Computed values

When the 151Eu nuclear gamma resonance (NGR) spectrum of EuPS₄Tl (#62) is calculated with r²SCAN+rVV10, the isomer shift against EuF3 (Eu) is -12.8 mm/s, the quadrupole coupling (Eu) is -10.06 mm/s, the field gradient Vzz (Eu) is -8.01 ×10²¹ V/m² and the field gradient's asymmetry (Eu) is 0.46.
We ran r²SCAN+U on CsCr(AsO4)2 (C2/m) and found that its energy above hull is 118 meV/atom and its density is 4.01 g/cm³.
We ran HSE06+D3 on monazite-type CeO₄P and found that its bulk modulus is 125 GPa. In the lab, it shows a bulk modulus of 121 GPa (polycrystal).
We ran RPA@r²SCAN on CuRuTi (#107) and found that its formation energy is -0.2 eV/atom.
We ran r²SCAN+rVV10 shifted to the HSE06 gap on C₂H₆Cl₄STe (#14) and found that its refractive index at 589 nm (nearly perpendicular to the ab plane) is 2.11, its refractive index at 589 nm (along b) is 2.16 and its refractive index at 589 nm (at 8° from a) is 2.26.
When La₂S₅U (#62) is calculated with r2SCAN, the shear modulus is 38.0 GPa, the Young's modulus is 96.9 GPa, the Poisson ratio is 0.28, the density is 5.94 g/cm³, the hydrostatic bulk modulus is 70.9 GPa and the universal anisotropy index is 0.14.
When F₂NiS₆ (#12) is calculated with HSE06, the calculated layer band gap is 2.75 eV.
We ran r²SCAN with HSE06 band edges on Si on Ga's site in GaAl3O6 (R-3) (in the growth that favours it most) and found that its formation energy with Fermi level at valence band top (charge +1) is -2.78 eV and its formation energy with Fermi level at valence band top (charge -1) is 10.18 eV.
When As₂SiZn (#122) is calculated with dielectric-dependent hybrid r²SCAN, the calculated band gap with spin-orbit coupling is 1.80 eV. In the lab, it shows a band gap of 1.7 eV (chalcopyrite, 300 K, direct).
We ran r²SCAN+rVV10 on C₁₄H₁₂N₂O₈ (#2) and found that its electron density of states mass is 6.5 m_e, its effective density of conduction states at 300 K is 4.2e+20 per cm³, its distance to the next conduction band is 1.21 eV, its hole mass is 22 m_e, its hole density of states mass is 12 m_e and its effective density of valence states at 300 K is 1e+21 per cm³.
When C₂₄H₂₈Cl₄N₄O₄Pt (#2) is calculated with r²SCAN+rVV10, the energy above hull is 295 meV/atom, the cohesive energy is 4.68 eV/atom, the density is 1.85 g/cm³ and the formation energy with spin-orbit coupling is -0.183 eV/atom.
When Ni₂TeY₆ (#71) is calculated with r2SCAN, the unscreened plasma energy of free electrons is 1.58 eV, the least unscreened plasma energy over polarisations is 1.28 eV, the lowest plasmon is 13.76 eV, the plasmonic quality −ε1/ε2 at 633 nm is 0.03, the sunlight absorbed by an opaque piece is 45 % and the daylight through a 10 nm film is 32 %.
When Si₀.₈Al₀.₂O₀.₈N₀.₇₄ glass is calculated with r²SCAN with HSE06's shift (remark: a learned potential made the glass), the calculated Tauc gap is 4.91 eV and the refractive index at 633 nm is 1.790.
We ran PBEsol on Ag₃S₂Se₂V (#35) and found that its volume is 26 Å³/atom.
We ran r2SCAN on the BSi₃Tb₅(101̄0) surface (#193) (outermost layer Si, subsurface Tb) and found that its surface energy is 1.3 J/m2.
We ran r2SCAN on In₃IrMg₄ (#123) and found that its mean Bader basin volume (Mg) is 7.1 Å³, its mean Bader basin volume (Ir) is 31.4 Å³ and its mean Bader basin volume (In) is 34.9 Å³.
When La vacancy in La2WO6 (Pmn21) (site 2a at 0 0.04 0) is calculated with r²SCAN with HSE06 band edges (remark: further charges may be stable), the unpaired electrons (charge +3) is 0.00, the unpaired electrons (charge +2) is 1, the unpaired electrons (charge +1) is 0.00, the unpaired electrons (charge 0) is 1, the unpaired electrons (charge -1) is 0.00 and the unpaired electrons (charge -3) is 0.00.
When La4InSb2 (I-42d) is calculated with r²SCAN+rVV10, the formation energy is -1.1 eV/atom.
When LaNiGa (C2/m) is calculated with r2SCAN, the elastic constant (C44) is 40.4 GPa, the elastic constant (C55) is 21.8 GPa, the elastic constant (C66) is 47.3 GPa, the elastic constant (C15) is 17.0 GPa, the elastic constant (C25) is 7.0 GPa and the elastic constant (C35) is -19.2 GPa.
When Lu₂O₆Te (#136) is calculated with HSE06, the calculated band gap is 4.6 eV.
We ran r2SCAN on ordered Ta₀.₅Nb₀.₅Mo₆ (#148) and found that its lattice constant a is 11.85 Å, its lattice constant c is 5.503 Å, its density is 10.61 g/cm³, its mean distance to the nearest neighbour is 2.721 Å, its shortest distance from Ta to its first shell of neighbours is 2.751 Å and its longest distance from Ta to its first shell of neighbours is 2.764 Å.
When VPt7 (I4/mmm) is calculated with r2SCAN, the interband ε2 (3 eV) is 16 and the interband ε2 (5 eV) is 5.5.
We ran evGW0@PBEsol on Ga2O3 (Pbcn) (+2% uniaxial strain along [001], other dimensions held) and found that its calculated band gap is 4.3 eV. Measurements on unstrained Ga2O3 (C2/m) find a band gap of 4.85 eV (300 K).
We ran r²SCAN+U on As₄CaCu₆K₂O₁₈ (#5) and found that its field gradient Vzz (K) is 2.73 ×10²¹ V/m², its field gradient's asymmetry (K) is 0.41, its quadrupole coupling size (K) is 3.98 MHz, its highest NQR line (K) is 2.05 MHz, its field gradient Vzz (Ca) is 3.49 ×10²¹ V/m² and its field gradient's asymmetry (Ca) is 0.16.